Mg4P10Te in F-43m / DFT-r2SCAN / V/N 24.0 A^3/atom
magnesium fluorotitanate (MgTiF6) in R-3 / DFT-HSE06 / V/N 14.2 A^3/atom
pyrite-type germanium(IV) oxide / SOGGA / V/N 8.7 A^3/atom; vs experiment: GeO2 (P42/mnm): volume 9.26 Å³/atom (diffraction)
Cd3SnS2Te2 in P3m1, external pressure of 6 GPa / WC / V/N 27.2 A^3/atom
Cd2OSe in P4/nmm / DFT-r2SCAN / V/N 19.0 A^3/atom
Er2LuC2 in I41/amd / DFT-r2SCAN / V/N 19.4 A^3/atom
hexagonal diamond elemental silicon in P63/mmc, (11-20) plane strained biaxially by -1% / DFT-PBEsol / V/N 19.7 A^3/atom; vs experiment: unstrained Si (Fd-3m): volume 20.02 Å³/atom (diffraction)
pentacalcium fluoride triphosphate (Ca5(PO4)3F) in P63/m / DFT-r2SCAN / V/N 12.4 A^3/atom; vs experiment: volume 12.47 Å³/atom (diffraction)
wurtzite mercury(II) sulfide / SCAN+rVV10 / V/N 25.5 A^3/atom; vs experiment: HgS (F-43m): volume 25.05 Å³/atom (diffraction)
tetragonal calcium titanium trioxide in I4/mcm / rigid-ion Morse (force field) / V/N 11.3 A^3/atom; vs experiment: volume 11.76 Å³/atom (298 K, diffraction)
CaPd2In2 in P4/nmm / DFT-r2SCAN / V/N 22.6 A^3/atom
Rh2AlGa in R-3m, 2 + 2 superlattice / DFT-PBEsol / V/N 13.3 A^3/atom
Ni2RuIr2 in Immm / DFT-r2SCAN / V/N 12.8 A^3/atom
Pt5Cu4 in I4/mmm / DFT-HSE06 / V/N 13.9 A^3/atom
HfWN in P31m / MACE-MPA-0 (machine-learned potential) / V/N 13.7 A^3/atom
Li2MgSiS4 in Pmn21 / r²SCAN+rVV10 / V/N 19.9 A^3/atom
C15 Laves phase CeIr2 / BEEF-vdW / V/N 18.7 A^3/atom
NaLiSeO4 in I-4 / DFT-r2SCAN / V/N 14.7 A^3/atom
LaScNi4In2 in P-6m2 / DFT-PBEsol / V/N 17.2 A^3/atom
SnGeSSe in Pmn21 / vdW-DF3-opt1 / V/N 23.3 A^3/atom
BaW24Al4B24As2 in P-42m / DFT-r2SCAN / V/N 11.7 A^3/atom
Na2Rh in Fm-3m, external pressure of 2 GPa / DFT-PBEsol / V/N 22.8 A^3/atom
SrBe2As2 in P-3m1 / DFT-r2SCAN / V/N 19.1 A^3/atom
Li2CaZrAs4 in P4mm, (110) plane strained biaxially by +1.5% / LAK / V/N 20.0 A^3/atom